Experiment gives AuIn (phase not stated) a band gap of 0 eV (a metal, no gap). We ran HSE06 hybrid DFT on cubic AuIn (Pm-3m) and found that its computed band gap is 0.00 eV.
We ran HSE06 with spin–orbit coupling on hole carriers in monoclinic YAgSn2Se4 (P2/m) and found that its Seebeck coefficient at 300 K (doping 1e+18 per cm³) is 525 μV/K, its Seebeck coefficient at 300 K (doping 1e+19 per cm³) is 330 μV/K, its Seebeck coefficient at 300 K (doping 1e+20 per cm³) is 157 μV/K and its Seebeck coefficient at 300 K (doping 1e+21 per cm³) is 41 μV/K.
Experiment gives RbCeS2 (R-3m) a volume of 29.77 Å³/atom (293 K, diffraction). When RbCeS2 (R-3m) is calculated with r2SCAN+rVV10, the volume is 29.6 Å³/atom.
When monoclinic LiIrF5 (C2/c) is calculated with HSE06 hybrid DFT, the sizes of the largest moments within atomic spheres (Ir) is 0.52 μB.
We ran r2SCAN shifted to the HSE06 gap on tetragonal Ag3CrO4Cl (P4/nmm) and found that its computed onset above band gap is 0.54 eV, its onset of direct absorption at 10 per μm is 2.96 eV, its direct absorption at 589 nm is 0.00 per μm and its efficiency of an ideal solar cell 0.5 μm thick by direct absorption is 5.5 %.
When hole carriers in tetragonal AgCuGa2Se4 (I-4) is calculated with r2SCAN with spin–orbit coupling (remark: The undoped crystal's own electrons and holes change the coefficient by 10 μV/K or more up to 10¹⁸ per cm³ at 600 K and up to 10¹⁹ at 900 K, and the second set's often at heavier doping and lower temperature too. Those values, of which some even have their sign reversed, hang on the gap, and on giving electrons and holes the same relaxation time. r2SCAN usually makes a gap too narrow. HSE06 gives these bands a gap of 1.28 eV), the highest power factor over relaxation time (with a coefficient of at least 100 microvolt per K, 300 K) is 9.0 ×10¹⁰ W/(m K² s).
When a neutral Ba vacancy in Ba2CrNbO6 (Fm-3m) (40-atom cell) is calculated with r2SCAN+rVV10 (remark: not the ground state), the computed widest gap near the Fermi level is 1.683 eV and the computed gap between filled and empty levels is 0.000 eV.
When monoclinic C10H12N2 (Cc) is calculated with r2SCAN+rVV10 shifted to the HSE06 gap, the refractive index at 589 nm (at 24° from a) is 1.72, the refractive index at 589 nm (along b) is 1.82 and the refractive index at 589 nm (at 19° from c) is 1.92.
We ran GGA-PBEsol on trigonal SrMgCd2Zn2 (P-3m1) and found that its lowest optical phonon at the zone centre (negative if imaginary) is 60.63 cm⁻¹, its resistivity from phonons at 300 K (in the basal plane) is 11.40 μΩ cm, its resistivity from phonons at 300 K (along c) is 54.97 μΩ cm, its electron-phonon coupling constant λ is 0.494 and its electrons' mean free path at 300 K is 8.549 nm.
We ran WC on monoclinic RuPd2NiSi4 (Pm) and found that its computed band gap is 0.00 eV.
When the (111) surface of BaGd2O4 (Fd-3m) (ending in half a plane of Gd over Ba) is calculated with r2SCAN meta-GGA, the outer atoms move out from slab middle (Gd) is -0.24 Å.
We ran DFT-LDA on WC-type NbN (ε_[11-20] = -3%, uniaxial) and found that its density of states within about 0.2 eV of the Fermi level is 0.112 states/eV per atom, its energy relative to the unstrained cell is 17.49 meV/atom and its uniaxial stress, positive in tension is -18.18 GPa.
We ran r2SCAN meta-GGA on rhombohedral Ca4ZrNb3N8 (R-3m) and found that its bulk modulus is 197 GPa.
We ran r2SCAN meta-GGA on rhombohedral ScHf2Ru4Al (R-3m) and found that its states at the Fermi level is 0.47 per eV per atom.
We ran r2SCAN meta-GGA on La2TaIr3 (R-3m) (remark: metallic, and in good metals electrons carry most of the heat) and found that its bulk over shear modulus is 2.68, its longitudinal sound speed is 4.11 km/s, its transverse sound speed is 2.05 km/s, its mean sound speed is 2.30 km/s, its Debye temperature is 252 K and its minimum lattice thermal conductivity is 0.62 W/(m K).
When monoclinic Pb3Pa2Se8 (C2/m) is calculated with r2SCAN+rVV10, the electrons per atom (filled shells, Pb 6s) is 1.9, the band centre from the valence band top (filled shells, Pb 6s) is -7.00 eV, the electrons per atom (filled shells, Pb 6p) is 1.6, the electrons per atom (filled shells, Pa 6d) is 2.7, the electrons per atom (filled shells, Pa 5f) is 1.7 and the band centre from the valence band top (filled shells, Pa 5f) is -1.31 eV.
We ran r2SCAN meta-GGA on LaMg4Zn2 (Cmmm) and found that its states at the Fermi level per eV per atom of its element (La 5d) is 1.64, its states at the Fermi level per eV per atom of its element (La 4f) is 0.11 and its states at the Fermi level per eV per atom of its element (Zn 3d) is 0.009.
We ran r2SCAN+SOC on the (100) facet of tetragonal BaPt2As2 (I4/mmm) (6.7 Å thick layer) (remark: doubtful: it includes the strain energy of another functional's geometry) and found that its surface energy is 0.85 J/m2.
When tetragonal Mn3Fe4 (I4/mmm) is calculated with r2SCAN meta-GGA, the colour CIELAB (L*) is 83, the colour CIELAB (a*) is -1, the colour CIELAB (b*) is 4 and the colour CIELAB (C*) is 4.
We ran r2SCAN+rVV10 on amorphous 35ZnO·30SiO2·20WO3·15SnO2 (remark: a learned potential made the glass; this method failed its lab check; its conductivities tend to be low) and found that its Allen-Feldman thermal conductivity (100 K) is 0.330 W/(m K), its Allen-Feldman thermal conductivity (150 K) is 0.417 W/(m K), its Allen-Feldman thermal conductivity (200 K) is 0.472 W/(m K), its Allen-Feldman thermal conductivity (250 K) is 0.511 W/(m K), its Allen-Feldman thermal conductivity (400 K) is 0.578 W/(m K) and its Allen-Feldman thermal conductivity (500 K) is 0.602 W/(m K).
When the (102) facet of tetragonal Cd3ZnTe4 (I-42m) (Te-terminated, with Cd3ZnTe2 beneath, from the bulk band edges) is calculated with r2SCAN+rVV10, the surface electron affinity is 4.19 eV.
As measured, GeO2 (tetragonal, P42/mnm) has a Debye temperature of 870 K. We ran r2SCAN meta-GGA on orthorhombic GeO2 (Ama2) and found that its highest phonon frequency is 968 cm-1, its highest longitudinal phonon frequency at gamma is 968 cm-1, its mean phonon frequency is 427 cm-1, its Debye temperature of the mean phonon frequency is 820 K, its widest phonon gap is 234 cm-1 and its zero point energy is 79.5 meV/atom.
When Sc3In3Sb2Te4 (P-1) is calculated with r2SCAN meta-GGA, the lattice constant a is 7.393 Å, the lattice constant b is 7.481 Å, the lattice constant c is 7.642 Å, the density is 5.816 g/cm³ and the mean distance to the nearest neighbour is 2.956 Å.
We ran r2SCAN meta-GGA on tetragonal Be2GeSiN4 (I-4) and found that its mean electron mass is 0.39 m_e.